## Hg2Ge2AsP3 (C2)
DFT-r2SCAN results
remark: without scattering by electrons
phononic thermal conductivity κph parallel to the crystallographic a axis at 300 K from the BTE at the r2SCAN level: 1.97 W/(m·K)
phonon thermal conductivity along b at 300 K from r²SCAN Boltzmann transport calculations: 2.01 W/(m·K)
lattice thermal conductivity along the c axis at 300 K (BTE, r2SCAN): 2.08 W/(m·K)
average lattice thermal conductivity κL at 300 K without isotope scattering (Boltzmann transport equation, r2SCAN): 2.01 W/(m·K)
LTC in the direction of easiest heat flow at 300 K from the phonon Boltzmann equation at the r2SCAN level: 2.09 W/(m·K)

## Li2EuGeSe4 (#121)
DFT-r2SCAN results
remark: without scattering by spins
phononic thermal conductivity κph parallel to the crystallographic a axis at 300 K from the BTE at the r2SCAN level: 1.94 W/(m·K)
phonon thermal conductivity along b at 300 K from r²SCAN Boltzmann transport calculations: 1.94 W/(m·K)
lattice thermal conductivity along the c axis at 300 K (BTE, r2SCAN): 1.51 W/(m·K)
average lattice thermal conductivity κL at 300 K without isotope scattering (Boltzmann transport equation, r2SCAN): 1.84 W/(m·K)
LTC in the direction of easiest heat flow at 300 K from the phonon Boltzmann equation at the r2SCAN level: 1.94 W/(m·K)

## RbBSe3 (#14)
DFT-r2SCAN results
phononic thermal conductivity κph parallel to the crystallographic a axis at 300 K from the BTE at the r2SCAN level: 0.35 W/(m·K)
phonon thermal conductivity along b at 300 K from r²SCAN Boltzmann transport calculations: 0.33 W/(m·K)
lattice thermal conductivity along the c axis at 300 K (BTE, r2SCAN): 0.86 W/(m·K)
phonon mean free path at 50% cumulative lattice thermal conductivity at 300 K (BTE, r2SCAN): 7.9 nm
average lattice thermal conductivity κL at 300 K without isotope scattering (Boltzmann transport equation, r2SCAN): 0.52 W/(m·K)
Γ_4ph/Γ_total of heat-carrying phonons at 300 K (r2SCAN, BTE): 14.0 %

## Ca2GeO4 (#14)
DFT-r2SCAN results
phononic thermal conductivity κph parallel to the crystallographic a axis at 300 K from the BTE at the r2SCAN level: 2.04 W/(m·K)
phonon thermal conductivity along b at 300 K from r²SCAN Boltzmann transport calculations: 2.51 W/(m·K)
lattice thermal conductivity along the c axis at 300 K (BTE, r2SCAN): 2.16 W/(m·K)
phonon mean free path at 50% cumulative lattice thermal conductivity at 300 K (BTE, r2SCAN): 8.7 nm
average lattice thermal conductivity κL at 300 K without isotope scattering (Boltzmann transport equation, r2SCAN): 2.25 W/(m·K)
Γ_4ph/Γ_total of heat-carrying phonons at 300 K (r2SCAN, BTE): 16.5 %
measured: Ca2GeO4 (cunyite, Pnma): thermal conductivity = 0.03 W/(cm K) (298 K, Cr4+-doped laser crystal)

## AgAlGeSe4 (#82)
r2SCAN+rVV10 results
phononic thermal conductivity κph parallel to the crystallographic a axis at 300 K from the BTE at the r2SCAN level: 2.19 W/(m·K)
phonon thermal conductivity along b at 300 K from r²SCAN Boltzmann transport calculations: 2.19 W/(m·K)
lattice thermal conductivity along the c axis at 300 K (BTE, r2SCAN): 2.22 W/(m·K)
phonon mean free path at 50% cumulative lattice thermal conductivity at 300 K (BTE, r2SCAN): 56.8 nm
average lattice thermal conductivity κL at 300 K without isotope scattering (Boltzmann transport equation, r2SCAN): 2.22 W/(m·K)
Γ_4ph/Γ_total of heat-carrying phonons at 300 K (r2SCAN, BTE): 14.9 %

## HgZnTeS (R3m)
r2SCAN+rVV10 results
remark: without scattering by electrons
phononic thermal conductivity κph parallel to the crystallographic a axis at 300 K from the BTE at the r2SCAN level: 2.25 W/(m·K)
phonon thermal conductivity along b at 300 K from r²SCAN Boltzmann transport calculations: 2.25 W/(m·K)
lattice thermal conductivity along the c axis at 300 K (BTE, r2SCAN): 1.12 W/(m·K)
average lattice thermal conductivity κL at 300 K without isotope scattering (Boltzmann transport equation, r2SCAN): 1.89 W/(m·K)
LTC in the direction of easiest heat flow at 300 K from the phonon Boltzmann equation at the r2SCAN level: 2.25 W/(m·K)

## Ge2Te3 (#162)
r2SCAN+rVV10 results
remark: without scattering by electrons
phononic thermal conductivity κph parallel to the crystallographic a axis at 300 K from the BTE at the r2SCAN level: 2.39 W/(m·K)
phonon thermal conductivity along b at 300 K from r²SCAN Boltzmann transport calculations: 2.39 W/(m·K)
lattice thermal conductivity along the c axis at 300 K (BTE, r2SCAN): 0.95 W/(m·K)
LTC in the direction of easiest heat flow at 300 K from the phonon Boltzmann equation at the r2SCAN level: 2.39 W/(m·K)

## CaF2 (Fm-3m)
DFT-r2SCAN results
phononic thermal conductivity κph parallel to the crystallographic a axis at 300 K from the BTE at the r2SCAN level: 10.93 W/(m·K)
phonon thermal conductivity along b at 300 K from r²SCAN Boltzmann transport calculations: 10.93 W/(m·K)
lattice thermal conductivity along the c axis at 300 K (BTE, r2SCAN): 10.93 W/(m·K)
phonon mean free path at 50% cumulative lattice thermal conductivity at 300 K (BTE, r2SCAN): 9.1 nm
average lattice thermal conductivity κL at 300 K without isotope scattering (Boltzmann transport equation, r2SCAN): 10.99 W/(m·K)
Γ_4ph/Γ_total of heat-carrying phonons at 300 K (r2SCAN, BTE): 12.2 %
measured: thermal conductivity = 10 W/(m K) (fluorite, 273 K), thermal conductivity = 10 W/(m K) (295 K)